Formula, Symmetry, System, Functional, Bulk modulus [GPa], expt.
TaMo3 intermetallic, "Cmmm, no. 65", -, PET-OMAD-S (machine-learned potential), 239, -
Zn4SeS3, P-43m, -, DFT (PBEsol), 75, -
AlCr(BO3)2, "R-3, no. 148", -, DFT (PBE), 197, -
Ag2HgP2 (silver mercury phosphide), "Cmcm, no. 63", -, r²SCAN+rVV10, 67, -
TiAgGa2, I-4m2, -, DFT (r2SCAN), 110, -
CaSn intermetallic, "Cmcm, no. 63", -, DFT (PBEsol), 42, -
CdZn2SSe2, "I-4m2, no. 119", -, DFT (PBEsol), 65, -
TiMo2Pt intermetallic, "P42/mmc, no. 131", -, DFT (PBEsol), 250, -
rock-salt SnTe, "Fm-3m, no. 225", -, DFT (PBEsol), 48, "bulk modulus = 44.7 GPa (cubic, single crystal, 150 K, from single-crystal elastic constants)"
WIr2Cu intermetallic, "P4/mmm, no. 123", -, DFT (PBEsol), 291, -
InAlNSb, R3m, -, SevenNet-l3i5 (machine-learned potential), 63, -
rock-salt InN, Fm-3m, -, PET-OMAD-S (machine-learned potential), 172, bulk modulus = 170 GPa (rocksalt)
HgS, P3121, -, DFT (PBEsol), 67, "bulk modulus = 19.4 GPa (α (cinnabar), 298 K)"
TmRhBi, P-62m, -, DFT (r2SCAN), 111, -
LuAu2 intermetallic, "I4/mmm, no. 139", on the lattice of ScAu2, DFT (PBEsol), 185, -
HfFe2Si2 (hafnium iron silicide), "Pbcm, no. 57", no spin, DFT (PBE), 201, -
YNi2B2C, "I4/mmm, no. 139", -, DFT (PBEsol), 199, "bulk modulus = 201.6 GPa (single crystal, 77 K, from ultrasonic single-crystal elastic constants)"
Ca2CdSb2 (calcium cadmium antimonide), "Cmc21, no. 36", -, r²SCAN+rVV10, 38, -
gudmundite (FeSbS), -, -, DFT (PBE), 107, -
ordered In0.5Ga0.5P, "P3m1, no. 156", +2.4% uniaxial strain along [0001], DFT (PBEsol), 68, -
SrIF, "P4/nmm, no. 129", -, DFT (r2SCAN), 17, -
MgCu2 intermetallic, "P6/mmm, no. 191", -, DFT (PBEsol), 94, "MgCu2 (phase not stated): bulk modulus = 89.5 GPa (single crystal, 80 K, adiabatic, from single-crystal elastic constants)"
Ag3Sn intermetallic, "Pm-3m, no. 221", -, PET-OMAD-S (machine-learned potential), 109, -
PtTh2N2 (platinum thorium nitride), "P-3m1, no. 164", -, DFT (r2SCAN), 128, -
Ru3Ag intermetallic, "P4/mmm, no. 123", -, PET-OMAD-S (machine-learned potential), 237, -
ordered Sn0.125Si0.875, "P-43m, no. 215", -, DFT (PBEsol), 84, -
GdNi2Ge2, I4/mmm, -, DFT (r2SCAN), 126, -
wurtzite AlN, "P63mc, no. 186", +1.2% uniaxial strain along [1-100], DFT (PBEsol), 197, "unstrained AlN (wurtzite, P63mc): bulk modulus = 202 GPa"
AcThS3 (actinium thorium sulfide), "Pnma, no. 62", -, r²SCAN+rVV10, 90, -
Ca(IO3)2, "P21, no. 4", -, DFT (r2SCAN), 22, -
diamond (C), -, at 12 GPa, DFT (PBE), 477, "C (diamond, Fd-3m) at ambient pressure: bulk modulus = 420 GPa (single crystal)"
BeZnSe2 (beryllium zinc selenide), "P-4m2, no. 115", -, DFT (LDA), 78, -